Formula & Symmetry & Case & Method & Remark & Result & observed \\
\hline
(201)-oriented yttrium digermanate surface & P4_12_12, no. 92 & - & DFT-r2SCAN & perhaps lowered by a distortion & surface energy 1.4 J/m2 & - \\
As2SeS2 & R-3m & - & r²SCAN+rVV10 & - & field gradient Vzz (S) -4.79 ×10²¹ V/m²; field gradient's asymmetry (S) 0.00; quadrupole coupling size (S) 8.05 MHz; highest NQR line (S) 4.02 MHz & - \\
Ti4SnC2Sb & P-6m2 & - & DFT-r2SCAN & - & interband ε2 (3 eV) 12; interband ε2 (5 eV) 14 & - \\
CoSF & P2/m & - & DFT-r2SCAN & - & bulk modulus 96 GPa & - \\
delafossite CuAlO2 & R-3m & - & DFT-r2SCAN & - & electrons per atom (filled shells, Cu 3d) 9.6; band centre from the valence band top (filled shells, Cu 3d) -1.71 eV; electrons per atom (filled shells, Al 3p) 0.7; band centre from the valence band top (filled shells, Al 3p) -5.98 eV; electrons per atom (filled shells, O 2p) 5.2; band centre from the valence band top (filled shells, O 2p) -5.15 eV & - \\
Zr4As3 & I-43d, no. 220 & neutral native Zr interstitial (Zr_i), periodic cell with 28 atoms & LAK & - & density of states within about 0.4 eV of the Fermi level 0.530 states/eV per atom & - \\
amorphous silver-selenium (10 at.% Ag and 90 at.% Se) & - & - & r²SCAN+rVV10 & a learned potential made the glass; this method failed its lab check; its conductivities tend to be low & Allen-Feldman thermal conductivity (600 K) 0.150 W/(m K) & - \\
BaAs2S4 & P21/c & - & r²SCAN+rVV10 shifted to the HSE06 gap & - & refractive index at 589 nm (at 28° from c) 2.89; refractive index at 589 nm (along b) 2.92; refractive index at 589 nm (at 16° from a) 3.05 & - \\
(010)-oriented Zn2GeS2 surface & Imm2, no. 44 & - & DFT-r2SCAN & - & surface energy 0.5 J/m2 & - \\
(110)-oriented CdCu4Zr surface & F-43m, no. 216 & - & DFT-r2SCAN & - & surface energy 1.8 J/m2 & - \\
La2O & P4/mmm & (110) surface, 10.2 Å film & DFT-HSE06 & doubtful: it includes the strain energy of another functional's geometry & surface energy 0.6 J/m2 & - \\
trilithium nitride & P6/mmm, no. 191 & - & DFT-r2SCAN & has imaginary modes & static dielectric constant 10 & static permittivity 6 (along c, infrared reflectivity) \\
CsCl-type PtSc & - & - & DFT-r2SCAN & - & unscreened plasma energy of free electrons 7.44 eV; lowest plasmon 2.63 eV; width of clear window above plasmon 0.00 eV; plasmonic quality −ε1/ε2 at 633 nm 0.98; sunlight absorbed by an opaque piece 34 %; daylight through a 10 nm film 57 % & - \\
CaLaMgIn & F-43m & - & DFT-r2SCAN & - & unscreened plasma energy of free electrons 2.92 eV; lowest plasmon 10.12 eV; plasmonic quality −ε1/ε2 at 633 nm 0.11; sunlight absorbed by an opaque piece 41 %; daylight through a 10 nm film 20 %; mean interband ε2 from 800 to 2500 nm 29 & - \\
Sr0.5Pb0.5HfO3/SrSnO3 heterojunction, coherently strained to (001)-oriented PrScO3 & - & - & a dielectric-dependent hybrid with spin–orbit coupling & - & hole barrier from the first layer into the second 1.455 eV; calculated first layer's gap 4.147 eV; calculated second layer's gap 4.331 eV & - \\
CuAuGaBO4 & I-4 & - & DFT-PBEsol & without LO-TO splitting & highest zone-center phonon 863 cm-1 & - \\